DFT results

BaBe2SnCl8 in R-3
functional: r2SCAN+rVV10
volume: 24 Å³/atom

InTlF6 in R-3
functional: DFT-r2SCAN
remark: doubtful: it relaxed to a cell whose proportions differ from the given one's by over 8%
volume: 15 Å³/atom

K2CaCu2Cl6 in C2/m
functional: r2SCAN+rVV10
volume: 26 Å³/atom

BaTbMn2O5 in P4/nmm
functional: r2SCAN+U
volume: 13 Å³/atom

Re2Mn2C in P-3m1
functional: DFT-r2SCAN
volume: 12 Å³/atom

Ba2(VO)3(PF6)F12 in R32, spin polarization neglected
functional: DFT-HSE06
volume: 42 Å³/atom

TiCu2 in Cmcm, +1.5% uniaxial strain along [001]
functional: DFT-HSE06
volume: 13 Å³/atom

In3Ga2AsSb4 in R3m
functional: DFT-HSE06
volume: 31 Å³/atom

NaNd(SeO4)2 in I-4m2
functional: DFT-r2SCAN
volume: 14 Å³/atom

Eu3V2O3S4 in P63
functional: DFT-r2SCAN
volume: 19 Å³/atom

YZrIr2Al in I-4m2
functional: HSEsol
volume: 19 Å³/atom

Mg4Ni4RuRh3In4 in P-43m
functional: DFT-r2SCAN
volume: 15 Å³/atom

AuIn3P2Te2 in P-4m2
functional: DFT-PBEsol
volume: 29 Å³/atom

GaAlSi4As2 in P63mc
functional: r2SCAN+rVV10
volume: 21 Å³/atom

Zr4GeSb in P4/mcc
functional: DFT-r2SCAN
volume: 21 Å³/atom

YAgZrS4 in Imma
functional: DFT-PBEsol
volume: 23 Å³/atom

AsGa3N4 in Pmm2
functional: DFT-PBEsol
volume: 12 Å³/atom

CoCuAl2 in I4/mmm
functional: DFT-PBEsol
volume: 12 Å³/atom

CaCuAs in P4/nmm
functional: DFT-r2SCAN
volume: 19 Å³/atom

SrAg2SiTe4 in I222
functional: SOGGA
volume: 29 Å³/atom

YCuMnTe3 in Cmcm
functional: r2SCAN+rVV10
volume: 28 Å³/atom

LiCu3MnS4 in P-43m
functional: DFT-r2SCAN
volume: 18 Å³/atom

KSc2NbO6 in R3
functional: WC
volume: 13 Å³/atom

Mg2CuGa2 in C2/m
functional: DFT-r2SCAN
volume: 18 Å³/atom

Tl3MnIn3I8 in R-3m
functional: r2SCAN+U+rVV10
volume: 43 Å³/atom

Zn0.629Hg0.371Te in F-43m, random solid solution
functional: r2SCAN+rVV10
volume: 30 Å³/atom

ScHf2Ru3 in P4/mmm
functional: DFT-r2SCAN
volume: 17 Å³/atom

Nb2FePtSn2 in I-42d
functional: MACE-MPA-0 (machine-learned potential)
volume: 19 Å³/atom

SrMg2N2 in P-3m1
functional: vdW-DF
volume: 15 Å³/atom

Pt3PbSnSe2 in R-3m, spin polarization neglected
functional: r2SCAN+rVV10
volume: 22 Å³/atom

TaRuCo in P63/mmc, at 9 GPa
functional: PET-OMat-S (machine-learned potential)
volume: 13 Å³/atom

rock-salt BaTe in Fm-3m
functional: r2SCAN+rVV10
volume: 43 Å³/atom
experimental value: volume = 42.62 Å³/atom (diffraction)